orthorhombic Ba2SiO4: calculated and measured properties

Volume: calculated: PBE 16.41 Å³/atom; PBEsol 15.62 Å³/atom; vdW-DF3-opt2 15.81 Å³/atom; HSE06 16.02 Å³/atom; PET-MAD-S 1.6 (machine-learned potential) 16.02 Å³/atom; rigid-ion Morse (force field) 16.51 Å³/atom; SevenNet-0 (machine-learned potential) 16.66 Å³/atom; RPBE 17.15 Å³/atom; PBE0 15.99 Å³/atom; PET-OMat (a learned potential that was trained on PBE), at its own relaxed structure and not DFT's 16.6 Å³/atom; r2SCAN 15.99 Å³/atom; LDA 15.07 Å³/atom; vdW-DF-cx 15.67 Å³/atom; revPBE+D3 16.06 Å³/atom | expt.: 15.84 Å³/atom (diffraction)
Heat capacity at 300 K: calculated: r2SCAN, quasi-harmonic to first order, at constant pressure, with the electrons' part, if any 136.5 J/(K mol Ba2SiO4); r2SCAN 137.2 J/(K mol Ba2SiO4) | expt.: 134.7 J/(mol K) (heat capacity, 296.34 K); 134.9 J/(mol K) (heat capacity, 298 K)
Density: calculated: r2SCAN0 5.51 g/cm³; PBEsol 5.569 g/cm³; r2SCAN 5.44 g/cm³; r2SCANh 5.47 g/cm³; r2SCAN+rVV10 5.53 g/cm³; HSE06 5.43 g/cm³ | expt.: 5.48 g/cm³ (Eu2+-activated phosphor)